First-principles data

Formula	Space group	Functional	Phonon-corrected volume V at 300 K from the r2SCAN meta-GGA [Å3/atom]	experiment
Mg2GeO4	Fd-3m	r2SCAN, at 300 K with vibrations	10.14	volume 10.01 Å³/atom (diffraction)
Ba₃(AsO₄)₂	#166	r2SCAN, at 300 K with vibrations	16.09	volume 15.63 Å³/atom (diffraction)
cristobalite-type BAsO₄	-	r2SCAN, at 300 K with vibrations	11.57	volume 11.26 Å³/atom (diffraction)
TbNbO₄	#141	r2SCAN, at 300 K with vibrations	14.78	TbNbO4 (C2/c): volume 12.99 Å³/atom (296 K, diffraction)
PuFeAl₂	#63	r2SCAN, at 300 K with vibrations	17.59	-
Mn₃Co₈Si₅	#221	r2SCAN, at 300 K with vibrations	10.92	-